Simulation summary

crystal	symmetry	system	functional	remark	computed energy gap [eV]	measured
Y5O4(TeO3)2Cl3	C2/m	-	HSE06	-	4.9	-
K3AsF6	P2_1/c	-	HSE06	-	6.0	-
Sr3Ga4Ge4	C2/m	-	r2SCAN	-	0.0	-
Na4SnO3	Cc	-	HSE06	-	2.6	-
AgAsO2	C2	-	r2SCAN	doubtful: two programs disagree under PBEsol	2.7	-
TiNb2S6	P6_3/mcm	-	vdW-DF3-opt2	-	0.0	-
cesium monosilicide (CsSi)	P-43n	-	r²SCAN+rVV10	-	1.9	-
Te	C2/m	-	r²SCAN+rVV10	-	0.0	Te (P3221): band gap = 0.33 eV
rock-salt CsF	Fm-3m	-	HSE06	-	7.3	band gap = 9.9 eV (rocksalt)
InAl2P2As	P3m1	+4.5% biaxial strain in the (10-10) plane, other dimensions held	B1WC	-	1.2	-
SrCaPd	Pnma	-	r2SCAN	-	0.0	-
Sr2MnInTe5	Cmc2_1	-	HSE06	-	0.0	-
zinc-blende ZnS	F-43m	-	HSE06	-	3.4	band gap = 3.6 eV (β, 0 K)
C12H12B2F4N4O	P2_1	-	r²SCAN+rVV10	-	2.2	-
ordered ZrTe1.5Se0.5	P-3m1	-	HSE06	-	0.0	-
Lu3NiRh2	P4/mmm	-	r2SCAN	-	0.0	-
Ga4NP2As	Cm	+1.2% biaxial strain in the (001) plane	HSE06	-	0.5	-
Li2TlAsSe2S2	Fmm2	-	SCAN0	-	3.0	-
K2ZnCr2O8·2H2O	C2/c	-	r2SCAN	-	3.0	-
lanthanum rhodium oxide (LaRhO3)	Cmcm	-	r2SCAN	-	0.9	LaRhO3 (Pnma): band gap = 1.35 eV
trirutile Ta2VO6	-	-	HSEsol	-	1.4	-
Sc3AuZn	Cmcm	-	r2SCAN	-	0.0	-
defect chalcopyrite mercury gallium sulfide	-	-	HSE06	-	2.7	band gap = 2.84 eV (defect chalcopyrite, 298 K)
cubic perovskite strontium metasilicate	-	at 5 GPa	HSE06	-	5.1	-
Mg2MnWO6	R3	-	r²SCAN+U	-	2.4	-
BaI4(100)	P-1	11.5 Å film	HSE06	-	2.2	-
ZrHgS2	C2/c	(100) surface, 15.5 Å film	HISS	-	0.0	-
Li2AgCuS2	Ibam	-	r2SCAN	-	2.1	-
Ti4AlSiC2	P-6m2	-	vdW-DF3-opt1	-	0.0	-
zinc-blende aluminium nitride	-	-	optB88-vdW	-	3.5	band gap = 5.34 eV (zincblende)
Ga4SiSb2Te	I-42m	-	HSE06+D3	-	1.1	-
Li4CuNBrCl	Imm2	-	r²SCAN+D3(BJ)	-	1.5	-